DFT results

Co₉O₈Cl₂ in P4̄m2, No. 115 | r2SCAN meta-GGA | calculated band gap E_g: 0.86 eV
Ti₇Pb₆BaO₂₁ in P4mm, No. 99 | r2SCAN+rVV10 | calculated band gap E_g: 1.76 eV
matlockite-type SrFCl in P4/nmm, No. 129, under biaxial strain of -2.4% in the (001) plane | r2SCAN meta-GGA | calculated band gap E_g: 6.48 eV
α-GeTe in R3m | PBE0@PBE | calculated band gap E_g: 1.14 eV [experiment: optical gap 0.8 eV (crystalline, approximate absorption edge, probably Burstein-shifted above the true gap)]
Sn₂Ga₃Rh₂Ru₂ in Cmmm, No. 65 | r2SCAN meta-GGA | calculated band gap E_g: 0.00 eV
ZrCo₂Si₂ in I4/mmm, No. 139 | r2SCAN meta-GGA | calculated band gap E_g: 0.00 eV
C15 Fe₂Zr in Fd3̄m, No. 227 | r2SCAN meta-GGA | calculated band gap E_g: 0.00 eV
NaSiBO₄ in I4̄, No. 82 | DD-r2SCANH | calculated band gap E_g: 10.40 eV
delafossite copper tantalum nitride | HSE06 hybrid DFT | calculated band gap E_g: 1.51 eV [experiment: optical gap 1.5 eV (powder, diffuse reflectance)]
palladium dichloride in C2/m, No. 12 | HSE06 with spin-orbit coupling | calculated band gap E_g: 2.23 eV
hexagonal zinc(II) sulfide | LDA (VWN) | calculated band gap E_g: 2.06 eV [experiment: band gap 3.91 eV (2H, 2 K, gap at Gamma)]
potassium hexachloroniobate(V) in Cc, No. 9 | HSE06 hybrid DFT | calculated band gap E_g: 3.31 eV
CrBF₅ in C2, No. 5 | r2SCAN+U | calculated band gap E_g: 2.38 eV
Al₂Mg₃Li₃Si in P6̄2m, No. 189 | r2SCAN meta-GGA | calculated band gap E_g: 0.00 eV
rock-salt CaSe in Fm-3m | HSE06@PBE | calculated band gap E_g: 3.07 eV [experiment: band gap 3.85 eV (NaCl type, single crystal, 2 K, indirect, X conduction band to Gamma valence band)]
vanadium dioxyfluoride in Pc, No. 7 | HSE06 hybrid DFT | calculated band gap E_g: 3.19 eV
ordered Sc₀.₅In₀.₅N in R3̄m, No. 166 | B3LYP | calculated band gap E_g: 3.50 eV
PtCs₂P₂ in Cmcm, No. 63 | r2SCAN+rVV10 | calculated band gap E_g: 0.86 eV
LiCrSnSe4 in P2/m | HSE06 hybrid DFT | calculated band gap E_g: 1.04 eV
Zr3AsTe3 in P63/m | r2SCAN+rVV10 | calculated band gap E_g: 0.00 eV
Ca2P2S6 in P21/c | r2SCAN+rVV10 | calculated band gap E_g: 3.47 eV
Al₄Pt₃ in C2/m, No. 12, lattice parameters set to Ni₃Al₄ values | DFT (PBEsol) | calculated band gap E_g: 0.00 eV
indium monosulfide, sheet, 2L, θ = 180°, S atop S | DFT-LDA | calculated band gap E_g: 1.32 eV
Pt₄Pd₄W in I4/mmm, No. 139 | r2SCAN meta-GGA | calculated band gap E_g: 0.00 eV
Cs₃Si₂O₈H₅ in Cm, No. 8 | HSE06 hybrid DFT | calculated band gap E_g: 5.60 eV
strontium hafnate in P4/mbm, No. 127 | HSE06 hybrid DFT | calculated band gap E_g: 5.31 eV [experiment: SrHfO3 (cubic perovskite, Pm-3m): band gap 6.1 eV]
stannite-type CdCu₂SiTe₄ | HSE06 hybrid DFT | calculated band gap E_g: 1.32 eV
Cd2Br5(CN) in Cm | HSE06 hybrid DFT | calculated band gap E_g: 2.65 eV
HfNbSi in P3m1 | revPBE | calculated band gap E_g: 0.00 eV
MnB₃ in C2/m, No. 12, nonmagnetic calculation | r2SCAN meta-GGA | calculated band gap E_g: 0.00 eV
ScAl3N4 in Pmn21 | HSE06 hybrid DFT | calculated band gap E_g: 5.06 eV
SnTiO₄ in Cmmm, No. 65 | HSE06 hybrid DFT | calculated band gap E_g: 3.20 eV